First-principles data

Ag6AmF12 (space group P-1, triclinic)
functional: r2SCAN
energy above hull: 29 meV/atom
cohesive energy: 3.41 eV/atom
density: 6.18 g/cm³
formation energy with spin-orbit coupling: -1.843 eV/atom

GeTeZr2 (space group R3m, rhombohedral)
functional: r2SCAN
sunlight absorbed by an opaque piece: 50 %
daylight through a 10 nm film: 27 %
width of hyperbolic range: 0.00 eV
mean interband ε2 from 800 to 2500 nm: 34

Au2GeMn (space group Pmma, orthorhombic)
functional: r2SCAN
field gradient Vzz (Mn): -0.55 ×10²¹ V/m²
field gradient's asymmetry (Mn): 0.91
quadrupole coupling size (Mn): 4.38 MHz
highest NQR line (Mn): 1.18 MHz
field gradient Vzz (Ge): -6.26 ×10²¹ V/m²
field gradient's asymmetry (Ge): 0.88

FO2RbSe (space group P2_1/m, monoclinic)
functional: r2SCAN
electron density of states mass: 4.1 m_e
effective density of conduction states at 300 K: 2.1e+20 per cm³
distance to the next conduction band: 0.04 eV
hole mass: 4.5 m_e
hole density of states mass: 6.4 m_e
effective density of valence states at 300 K: 4.1e+20 per cm³

low-cristobalite AlPO4 (space group C2221)
functional: r2SCAN
electron Frohlich coupling: 1.87
electron polaron binding: 182 meV
electron polaron mass: 0.78 m_e
hole Frohlich coupling: 4.31
hole polaron binding: 437 meV
hole polaron mass: 8.1 m_e

Al2PSbO8 (space group Cmmm)
functional: RPA@r2SCAN
formation energy: -2.44 eV/atom

(11-3)-oriented Ba3O6Ru surface (space group P2_1/c, monoclinic)
functional: r2SCAN
work function: 4.63 eV

In3Sb2 (space group P-3m1, trigonal)
functional: r2SCAN+rVV10
resistivity times mean free path along worst axis: 31.5 ×10⁻¹⁶ Ω m²

LaNiPdSb2 (space group P4/nmm, tetragonal)
functional: r2SCAN
electrons per atom (filled shells, La 5d): 2.2
band centre from the Fermi level (filled shells, La 5d): -2.48 eV
electrons per atom (filled shells, La 4f): 0.2
band centre from the Fermi level (filled shells, La 4f): -1.71 eV
electrons per atom (filled shells, Ni 3d): 9.0
band centre from the Fermi level (filled shells, Ni 3d): -1.69 eV

lithium peroxide (space group P-6, hexagonal)
functional: HSE06
theoretical least direct gap: 4.66 eV
experiment: Li2O2 (P63/mmc): optical gap 3.0 eV (powder, 295 K, UV/Vis diffuse reflectance)

φ-AgIn2 (space group I4/mcm), -3% biaxial strain in the (110) plane
functional: HISS
theoretical band gap: 0.00 eV
experiment: unstrained AgIn2 (C16, I4/mcm): band gap 0 eV (a metal, no gap)

HfS8Si3 (space group C2/m, monoclinic)
functional: r2SCAN
hole mass (harmonic mean over directions): 0.549 m_e

HfInRh2 (space group P4/mmm, tetragonal)
functional: r2SCAN
electrons per atom (filled shells, In 5p): 2.1
band centre from the Fermi level (filled shells, In 5p): -4.02 eV

CoFe2IrY2 (space group C2/m, monoclinic), double counting: fixed, kelvin: 600
functional: PBEsol+DMFT at 600 K with a fixed double counting
magnetic ions' share of the states at the poorer edge of the gap by DMFT, taken as 0 if there is no gap or a wide band sets it: 0.00 %

Gd2Mo4O15 (space group P-1, triclinic)
functional: r2SCAN
density: 4.88 g/cm³
energy above competing phases: 0 meV/atom
cohesive energy: 6.07 eV/atom

AgInMg2Te4 (space group I-42m, tetragonal), Ag vacancy defect (Vac_Ag)
functional: r2SCAN+rVV10 with HSE06 band edges
remark: further charges may be stable
unpaired electrons (charge 0): 1
unpaired electrons (charge -1): 0.00

Tc5Al4Ge6 (space group I4)
functional: r2SCAN
density: 8.06 g/cm³
energy above competing phases: 42 meV/atom
cohesive energy: 4.96 eV/atom
states at Fermi level: 0.32 per eV per atom

F6GaTa (space group Fm-3m, cubic), valence-band holes
functional: r2SCAN+SOC
Seebeck coefficient at 300 K (doping 1e+18 per cm³): 623 μV/K
Seebeck coefficient at 300 K (doping 1e+19 per cm³): 425 μV/K
Seebeck coefficient at 300 K (doping 1e+20 per cm³): 234 μV/K
Seebeck coefficient at 300 K (doping 1e+21 per cm³): 84 μV/K

Ca3Cu2O5 (space group Immm, orthorhombic), T = 600 K
functional: r2SCAN
frequency below which heat is carried in 100 nm grains (50%): 130 cm-1
frequency below which heat is carried in 100 nm grains (90%): 306 cm-1

Mn2C (space group Pnnm), (111) surface
functional: r2SCAN
surface energy: 2.09 J/m2

(ScxGd1−x)2O3 (x = 0.875) (space group Ia-3, cubic), random solid solution
functional: r2SCAN
mean nearest neighbour distances (Sc–O): 2.13 Å
mean nearest neighbour distances (Gd–O): 2.27 Å

RbCuH2 (space group Fd-3m)
functional: LDA
formation energy: -0.25 eV/atom

CaS2Sn (space group P2_1/m, monoclinic)
functional: r2SCAN+rVV10
elastic constant (C44): 24.8 GPa
elastic constant (C55): 21.5 GPa
elastic constant (C66): 51.3 GPa
elastic constant (C15): -4.8 GPa
elastic constant (C25): -6.2 GPa
elastic constant (C35): -5.7 GPa

Bi2CaPbRb2 (space group Ibam, orthorhombic)
functional: r2SCAN+rVV10
theoretical least direct gap: 0.51 eV
theoretical band gap with spin-orbit coupling: 0.30 eV